{"formula": "Ag4Au7Al", "sg": "P-3m1", "xc": "r²SCAN", "colour CIELAB (L*)": 90, "colour CIELAB (a*)": 1, "colour CIELAB (b*)": 18, "colour CIELAB (C*)": 18}
{"formula": "Ag3Bi7S12", "sg": "C2/m", "xc": "r²SCAN", "energy above hull [meV/atom]": 4, "cohesive energy [eV/atom]": 3.10, "density [g/cm³]": 6.67, "formation energy with spin-orbit coupling [eV/atom]": -0.266}
{"formula": "Cs2Hg2MnCl4", "sg": "I4/mmm", "xc": "HSE", "calculated band gap [eV]": 2.33}
{"formula": "MnWMoO6", "sg": "Pc", "xc": "r2SCAN+U", "elastic constant (C44) [GPa]": 76.8, "elastic constant (C55) [GPa]": 77.0, "elastic constant (C66) [GPa]": 171, "elastic constant (C15) [GPa]": -7.7, "elastic constant (C25) [GPa]": -0.9, "elastic constant (C35) [GPa]": -1.0}
{"formula": "Li12La3As7", "sg": "P1", "xc": "r²SCAN", "volume [Å³ per atom]": 18.7}
{"formula": "LiTi2CoIr2Al2", "sg": "P-4m2", "xc": "r²SCAN", "states at the Fermi level [per eV per atom]": 0.59}
{"formula": "K3Pr2PmSe6", "sg": "C2/m", "xc": "HSE", "remark": "4f levels left out", "calculated band gap [eV]": 2.63}
{"formula": "Ca2Ge", "sg": "Pnma", "case": "at 600 K", "xc": "r²SCAN", "lattice thermal conductivity within one 100 nm grain (a) [W/(m K)]": 0.90, "lattice thermal conductivity within one 100 nm grain (b) [W/(m K)]": 0.97, "lattice thermal conductivity within one 100 nm grain (c) [W/(m K)]": 0.88}
{"formula": "Cs2MgTiTe4", "sg": "Fddd", "xc": "r2SCAN+rVV10", "field gradient Vzz (Te) [×10²¹ V/m²]": 6.22, "field gradient's asymmetry (Te)": 0.51}
{"formula": "Rb3TiCl6", "sg": "C2/c", "xc": "r2SCAN+U+rVV10", "electrons per atom (filled shells, Rb 4p)": 6.0, "band centre from the valence band top (filled shells, Rb 4p) [eV]": -10.17, "electrons per atom (filled shells, Ti 3d)": 2.4, "electrons per atom (filled shells, Cl 3p)": 5.6, "band centre from the valence band top (filled shells, Cl 3p) [eV]": -2.86}
{"formula": "Na5TlSn3", "sg": "P21/c", "xc": "r2SCAN shifted to the HSE06 gap+SOC", "refractive index at 589 nm (along c)": 3.43, "refractive index at 589 nm (along b)": 3.41, "refractive index at 589 nm (perpendicular to the bc plane)": 4.03}
{"formula": "Y2Pd3AlGe4", "sg": "P-4m2", "xc": "r²SCAN", "plasma frequency [eV]": 4.03, "rms Fermi velocity [×10⁵ m/s]": 7.42, "resistivity times mean free path [×10⁻¹⁶ Ω m²]": 23.1, "lowest plasma frequency [eV]": 2.06, "highest plasma frequency [eV]": 4.72, "resistivity times mean free path along best axis [×10⁻¹⁶ Ω m²]": 17.3}
{"formula": "K2Na2Sb2F10·3H2O", "sg": "Cmcm", "case": "121Sb Mössbauer spectrum", "xc": "r²SCAN", "isomer shift against InSb (Sb) [mm/s]": -5.78, "quadrupole coupling (Sb) [mm/s]": 12.15, "field gradient Vzz (Sb) [×10²¹ V/m²]": -27.7, "field gradient's asymmetry (Sb)": 0.16}
{"formula": "potassium disulfate (K2S2O7)", "sg": "C2/c", "xc": "r²SCAN", "calculated least direct gap [eV]": 6.32}
{"formula": "PbSb2Te4", "sg": "R-3m", "xc": "r2SCAN+rVV10 and r2SCAN", "electron Frohlich coupling": 0.277, "electron polaron binding [meV]": 4.3, "electron polaron mass [m_e]": 0.14, "hole Frohlich coupling": 0.273, "hole polaron binding [meV]": 4.2, "hole polaron mass [m_e]": 0.14}
{"formula": "Ba2Mg(PO4)2", "sg": "P21/c", "xc": "r²SCAN", "gap slope with pressure [meV/GPa]": 60.8, "calculated gap slope with log volume [eV]": -4.56, "calculated least direct gap slope with log volume [eV]": -4.62, "hydrostatic bulk modulus [GPa]": 75.1}
{"formula": "Pd4Se (100) deposited on InGaN2 (100) [wurtzite (11-20)]", "xc": "r2SCAN+rVV10", "shortest distance across [Å]": 2.08, "interface dipole [eV]": 0.380}
{"formula": "rubidium tetrabromoaurate (RbAuBr4)", "sg": "P21/c", "experiment": "formation enthalpy = -497.5 kJ/mol (isoperibol solution calorimetry)", "xc": "r2SCAN+rVV10", "formation energy [eV per atom]": -0.85}
{"formula": "Hf4NiSi", "sg": "P4/mcc", "case": "neutral Hf vacancy, 24-atom cell, from the pure elements", "xc": "r2SCAN+rVV10", "remark": "doubtful: it includes the strain energy of another functional's geometry", "formation energy [eV]": 3.59}
{"formula": "Ba2LaBiO6", "sg": "C2/m", "case": "Sn on Bi's site", "xc": "r2SCAN with HSE06 band edges", "unpaired electrons (charge +1)": 0.00, "unpaired electrons (charge 0)": 1, "unpaired electrons (charge -1)": 0.00}
{"formula": "Ca2Ge3O8", "sg": "C2/m", "case": "interstitial Ca, in the growth that favours it most", "xc": "r2SCAN with HSE06 band edges", "remark": "further charges may be stable", "formation energy with Fermi level in mid gap [eV]": 2.70}
{"formula": "AgAl3Bi2Te2", "sg": "P-4m2", "xc": "PET-MAD-S 1.6 (machine-learned potential)", "bulk modulus [GPa]": 45}
{"formula": "Cs3NaAg2As2", "sg": "Pm", "xc": "r2SCAN+rVV10", "energy above hull [meV/atom]": 51, "cohesive energy [eV/atom]": 2.43, "density [g/cm³]": 4.86}
{"formula": "Ag2CdSiTe3S", "sg": "Cm", "xc": "r2SCAN and r2SCAN+rVV10", "remark": "signs depend on the cell's orientation", "ions' part of the Pockels coefficient (r42) [pm/V]": -0.67, "ions' part of the Pockels coefficient (r11) [pm/V]": 0.59, "ions' part of the Pockels coefficient (r23) [pm/V]": -0.37, "ions' part of the Pockels coefficient (r13) [pm/V]": 1.06, "ions' part of the Pockels coefficient (r51) [pm/V]": 0.78, "ions' part of the Pockels coefficient (r31) [pm/V]": 0.34}
{"formula": "Mg3RhAu2In3", "sg": "P-62m", "xc": "r²SCAN", "states at the Fermi level [per eV per atom]": 0.29}
{"formula": "La3Au3Bi4", "sg": "I-43d", "case": "(100) surface plane, LaAu-terminated, with 2 Bi beneath, from the bulk band edges", "xc": "HSE", "surface electron affinity [eV]": 3.40}
{"formula": "Li3Zn2Sn4", "sg": "P63/mmc", "xc": "HSE06+SOC", "undoped Seebeck coefficient with scattering by density of states (600 K) [μV/K]": -14, "undoped Seebeck coefficient with scattering by density of states (900 K) [μV/K]": -16}
{"formula": "Zr2TiPtSi4", "sg": "Pm", "xc": "HSE", "remark": "doubtful: the average over energy may be far from the value at the Fermi level itself, and can even change the other way", "density of states within about 0.2 eV of the Fermi level [states/eV per atom]": 0.258}
{"formula": "RuP3O9", "sg": "C2/c", "xc": "r²SCAN", "calculated band gap [eV]": 0.86}
{"formula": "TiCoNiCu", "sg": "F-43m", "xc": "r²SCAN", "Curie Weiss temperature [K]": -173}
{"formula": "Si3F10", "sg": "Pm", "case": "gap: HSE06, wavelength: 589, thickness: 500", "xc": "r2SCAN with independent particles and HSE06's gap, at 589 nm", "refractive index at 589 nm, if that lies below the direct gap": 1.36, "birefringence at 589 nm, if that lies below the direct gap": 0.184}
{"formula": "amorphous Nb2O5", "case": "Al on Nb's site, mean over sites", "xc": "HSE", "remark": "this method missed its lab check; a learned potential made the glass", "vertical level above valence band (charge -1 to -2) [eV]": 3.19, "vertical level below conduction band (charge -1 to -2) [eV]": 1.12}